CrF6Na(001) surface [#225] (12.2 Å thick film) was studied in HSE06, where its largest local spin magnetic moment μ_spin equals 0.908 Bohr magnetons.

Within HSE06, CrTe2 [#58] ((001) in-plane biaxial strain of -0.5%) (remark: not the ground state) is found to have a largest local spin magnetic moment μ_spin of 3.035 Bohr magnetons.

Within rev-vdW-DF2, GeSe3Ti [#148] (remark: doubtful) is found to have a largest local spin magnetic moment μ_spin of 0.000 Bohr magnetons.

Within rev-vdW-DF2, molysite (Cl3Fe) (remark: not the ground state) is found to have a largest local spin magnetic moment μ_spin of 3.825 Bohr magnetons. When it is measured, the ordered moment is 4.3 μB (for Fe, 4.2 K).

beta-Ni2O7P2(110) surface (14.9 Å thick film) was studied in PBEsol (remark: not the ground state), where its largest local spin magnetic moment μ_spin equals 1.632 Bohr magnetons.

Within PBEsol, F6NaRe [#225] is found to have a largest local spin magnetic moment μ_spin of 1.592 Bohr magnetons and a Poisson's ratio (Hill) of 0.331.

Li2MnTeO6 [R3] (spins parallel) was studied in PBEsol, where its largest local spin magnetic moment μ_spin equals 2.650 Bohr magnetons.

BFe [#62] (90° magnetic spiral) was studied in PBEsol, where its largest local spin magnetic moment μ_spin equals 0.970 Bohr magnetons, its total energy with respect to the ferromagnetically initialised state equals 103.1 meV per Fe atom and its density of states within about 0.4 eV of the Fermi energy equals 1.140 states/eV per atom. In the lab, BFe (Pnma) shows an ordered moment of 1.1 μB (for Fe, 4 K, magnetisation).

Within HSE06, spinel Mg2O4V is found to have a largest local spin magnetic moment μ_spin of 1.080 Bohr magnetons.

AlCoMn2 [#216] (ε_[001] = -0.5%, uniaxial) was studied in HLE17, where its largest local spin magnetic moment μ_spin equals 3.764 Bohr magnetons.

Within AM05+SOC, B4UW [#65] (+3% (001) biaxial strain, out-of-plane dimension fixed) (remark: doubtful) is found to have a largest local spin magnetic moment μ_spin of 0.551 Bohr magnetons.

Within PBEsol, Br6CsMnSc [#149] is found to have a largest local spin magnetic moment μ_spin of 4.462 Bohr magnetons.

S8TaV2W [#25] ((010) in-plane biaxial strain of +2.4%) was studied in HSEsol, where its largest local spin magnetic moment μ_spin equals 1.499 Bohr magnetons.

GaInLa6Mn2S14 [#143] (moments aligned ferromagnetically) was studied in LDA, where its largest local spin magnetic moment μ_spin equals 4.548 Bohr magnetons.

Mn6STe5 [#146] ([11-20] axis strained by +1.6%, remaining dimensions unchanged) was studied in PBEsol, where its largest local spin magnetic moment μ_spin equals 3.790 Bohr magnetons, its energy difference ΔE with respect to the unstrained lattice equals 1.103 meV/atom and its uniaxial normal stress (compression negative) equals 1.119 GPa.

Within HSEsol, AmClO(101) surface [#129] (13.6 Å thick film) is found to have a largest local spin magnetic moment μ_spin of 5.387 Bohr magnetons.

Fe2Ga2S5 [#164] was studied in HSE06 (remark: not the ground state), where its largest local spin magnetic moment μ_spin equals 3.626 Bohr magnetons.

Within rVV10, a nanosheet of CdI2-type Br2V [#164] (1L) (remark: not the ground state) is found to have a largest local spin magnetic moment μ_spin of 2.688 Bohr magnetons.

Within PBEsol, NiO3Ti [#155] (R32-type order, 75% pairs of dissimilar atoms) is found to have a largest local spin magnetic moment μ_spin of 1.484 Bohr magnetons and an energy relative to the R-3 ordering with 25% unlike pairs of 25.92 meV/atom. Measurements on NiO3Ti (trigonal, R-3) find an ordered moment of 2.2 μB (for Ni, 4.2 K).

Br6CdNi2 [#162] was studied in HLE16, where its largest local spin magnetic moment μ_spin equals 1.280 Bohr magnetons.

KNaPuCl6 [Cm] was studied in HSE06, where its largest local spin magnetic moment μ_spin equals 4.248 Bohr magnetons.

Within r2SCAN+rVV10, La2NiO6V [#148] (pressurized to 1.5 GPa) is found to have a largest local spin magnetic moment μ_spin of 1.637 Bohr magnetons.

The Se_I defect (site 1 of 2) in I2O15S4 [#1] (with 16.7% selenium) was studied in rVV10 (remark: doubtful: two programs disagree under rVV10), where its largest local spin magnetic moment μ_spin equals 0.258 Bohr magnetons.

spinel MnO2(001) surface (6.0 Å thick film) was studied in vdW-DF2 (remark: not the ground state), where its largest local spin magnetic moment μ_spin equals 2.672 Bohr magnetons.

AgMnO2(100) surface [#12] (10.7 Å thick film) was studied in TM (remark: not the ground state), where its largest local spin magnetic moment μ_spin equals 3.648 Bohr magnetons.

Cs2CrBr6 [Fm-3m] was studied in HSE06, where its largest local spin magnetic moment μ_spin equals 3.059 Bohr magnetons.

AlCoNbNi [#131] was studied in r²SCAN (remark: doubtful), where its largest local spin magnetic moment μ_spin equals 1.376 Bohr magnetons and its energy per atom referenced to the F-43m atomic arrangement equals -29.12 meV/atom.

Within HSE06, xenotime-type AsHoO4 is found to have a largest local spin magnetic moment μ_spin of 3.938 Bohr magnetons.

Cd3MnTe4 [#160] (moments aligned ferromagnetically) was studied in HSE06, where its largest local spin magnetic moment μ_spin equals 4.528 Bohr magnetons.

Within vdW-DF-cx, C14H10Cl4FeO2S7 [#2] (pressurized to 4 GPa) is found to have a largest local spin magnetic moment μ_spin of 3.756 Bohr magnetons.

Within PBEsol, the Se_P defect in ClKMoO5P [#129] (on 1 of 4 sublattice sites) (remark: doubtful: the result may have an error that comes from the set-up or the analysis) is found to have a largest local spin magnetic moment μ_spin of 0.457 Bohr magnetons.

CuF6Li3 [#146] was studied in PBEsol, where its largest local spin magnetic moment μ_spin equals 1.065 Bohr magnetons.